First-principles data

formula; space group; case; theory; calculated band gap [eV]; measured
rock-salt SnSe; Fm-3m; -; r2SCAN+rVV10; 0.00; SnSe (Pnma): band gap = 0.88 eV (polycrystal, 95% dense, UV-Vis-NIR reflectance)
K4Ta3NbO12; Im-3m; +2% biaxial strain in the (111) plane, other dimensions held; DFT-LDA; 1.73; -
Ir4Al; -; slab cut parallel to the (100) plane, around 9 Å thick, {310} surface in the parent cubic setting, substitutional Cu on the outermost Ir sites; vdW-DF; 0.00; -
Mn3FeGe2F12; C2, no. 5; -; r2SCAN meta-GGA; 1.18; -
YAcPuO6; P-31c, no. 163; -; HSE06 hybrid DFT; 2.60; -
Ag2BeSnTe4; I-42m, no. 121; -; r2SCAN+rVV10; 0.00; -
LaNi3PtIn6; Amm2, no. 38; -; HSE06 hybrid DFT; 0.00; -
Cs2ScTe3; Cmcm, no. 63; -; HSE06 hybrid DFT; 0.00; -
SrCaO2; P4/mmm, no. 123; -; r2SCAN0; 6.02; -
ZnC4O4·2H2O; C2/c, no. 15; -; DD-RSH-CAM with spin-orbit coupling; 7.56; -
Ruddlesden-Popper Sr2TiO4; I4/mmm; -; r2SCAN meta-GGA; 2.42; band gap = 3.25 eV (powder, photoelectrochemical photocurrent spectrum)
Hf3AuGa3; C2/m, no. 12; -; r2SCAN meta-GGA; 0.00; -
Sr2LiAgIn4Sn2; Aem2, no. 39; periodic 2/2 multilayer; HSE06 hybrid DFT; 0.00; -
lithium propionate; P21/c, no. 14; -; r2SCAN+rVV10; 5.68; -
antimony pentoxide; C2/c, no. 15; -; HSE06, corrected for spin-orbit coupling; 2.44; Sb2O5 (phase not stated): band gap = 3.0 eV (anodic passive film on the metal)
MgVTeO6; P-31c, no. 163; -; HSE06 hybrid DFT; 2.71; -
Zr2S4Br3Cl; P1; -; vdW-DF-C09; 1.31; -
w-boron nitride; -; under uniaxial strain of -1.2% in the [11-20] direction; DD-r2SCANH; 7.27; unstrained BN (hexagonal, P63/mmc): band gap = 5.8 eV (298 K)
Cs2Am3O6; C2/m, no. 12; -; HSE06 hybrid DFT; 0.10; -
K2PbCoCl6; P-1, no. 2; -; HSE06 hybrid DFT; 3.70; -
C8H7FO3; C2, no. 5; -; r2SCAN+rVV10; 3.68; -
Mg6MnS8; Fm-3m, no. 225; -; HSE06 hybrid DFT; 1.34; -
MnPdN2; I-42d; -; LAK; 0.00; -
Cu2TiSeTe2; Cmc21, no. 36; under uniaxial strain of -1.5% in the [010] direction; r2SCAN meta-GGA; 0.00; -
KRe2O4F7; P2/c; -; r2SCAN+rVV10; 3.57; -
Y2PdN2; I4/mmm, no. 139; -; r2SCAN meta-GGA; 0.00; -
Ra2EuB6O12; R-3, no. 148; -; HSE06 hybrid DFT; 1.96; -
FePt2Ge; Fm-3m; -; r2SCAN meta-GGA; 0.00; -
Hf2SeTe3; Pm, no. 6; isolated sheet, 3 ML; r2SCAN meta-GGA; 0.00; -
Ba4Tl3InBiAs3; Cm, no. 8; -; DFT-LDA; 0.77; -
GaBNP; P3m1; at 4 GPa; DFT-LDA; 0.55; -
MgZn3S3Se; Amm2; -2% biaxial strain in the (001) plane; SCAN; 2.42; -